DFT results

formula  space group  case  theory  remark  result  lab value
SnSiTe3  #162  -  DFT-LDA  -  density of states within about 0.2 eV of the Fermi energy 0.422 states/eV per atom  -
monoclinic NaSbS2  -  free holes  HSE06 + spin-orbit coupling  -  maximum power factor divided by relaxation time at 600 K with a Seebeck coefficient magnitude of at least 100 μV/K 7.9 ×10¹⁰ W/(m K² s); maximum power factor divided by relaxation time at 900 K with a Seebeck coefficient magnitude of at least 100 μV/K 18 ×10¹⁰ W/(m K² s)  -
La2MnAgAs2O2  #115  -  r2SCAN meta-GGA  -  volume 19.6 Å³/atom  -
Na2TlInS4  #10  -  HSE06 hybrid DFT  -  calculated VBM–CBM gap 1.52 eV  -
rock-salt SrSe(210) slab  -  terminated by SrSe over SrSe, from the bulk band edges  HSE06 hybrid DFT  -  surface electron affinity 2.03 eV  SrSe (Fm-3m): surface electron affinity 1.77 eV (temperature dependence of conductivity and thermionic emission)
La2Pd4CuSn3  #115  -  r2SCAN meta-GGA  -  wavelength at the reflectance minimum 400 nm; reflectivity at the bottom of the spectral dip 32 %  -
Fe5MnPt6  #71  -  PBEsol+DMFT  not the ground state  long-time d-shell moment in the paramagnet (maximum over sites) 3.691 μB; largest instantaneous d-electron local moment 3.839 μB  -
Cs2CuMgCl5  #36  -  r2SCAN+rVV10  -  average partial charge on cesium by Bader partitioning 0.86 e; average partial charge on copper by Bader partitioning 0.62 e; average partial charge on magnesium by Bader partitioning 1.74 e; average partial charge on chlorine by Bader partitioning -0.82 e  -
Sr2AuGa3  #25  -  r2SCAN meta-GGA  -  shear modulus G 28.5 GPa; Young modulus 71.6 GPa; Poisson's ratio 0.26; ρ 6.28 g/cc; bulk modulus under hydrostatic loading 46.1 GPa; elastic anisotropy index Aᵁ 0.76  -
YWAs3  #11  -  r2SCAN meta-GGA  -  mean first-shell distance at the As site 2.466 Å  -
YAuCu  #107  -  HSE06 hybrid DFT  -  volume 19.6 Å³/atom  -
NaNbO3  #161  free holes  r2SCAN + spin-orbit coupling  -  (S²σ/τ)_max at T = 300 K 40 ×10¹⁰ W/(m K² s); (S²σ/τ)_max at T = 600 K 65 ×10¹⁰ W/(m K² s); (S²σ/τ)_max at T = 900 K 77 ×10¹⁰ W/(m K² s)  -
ZnScAlS4  #74  -  r2SCAN meta-GGA  -  energy above the hull (EAH) 38 meV per atom; cohesive energy (E_coh) 4.48 eV/atom; ρ 3.26 g/cc  -
Y2PSe  #166  -  r2SCAN meta-GGA  -  ħΩ_p 4.6 eV; root mean square electron velocity on the Fermi surface 0.75 ×10⁶ m/s; sum of the spin-up and spin-down DOS at the Fermi energy 0.34 per eV per atom; λ_ep 0.28; transport e-ph coupling strength (λ_tr) 0.34; phonon energy ħω where cumulative λ_tr(ω) reaches λ_tr/2 18 meV  -
CaLaNS  #160  -  r2SCAN meta-GGA  -  powder SHG coefficient 8.85 pm/V; maximum SHG coefficient d for parallel pump and harmonic polarizations 13.3 pm/V; Miller's delta 0.063 pm/V  -
a-BYO3/GaN insulator-semiconductor interface  -  -  r2SCAN with hybrid band edges  a learned potential made the glass  valence-band offset ΔE_v (hole barrier) 1.342 eV  -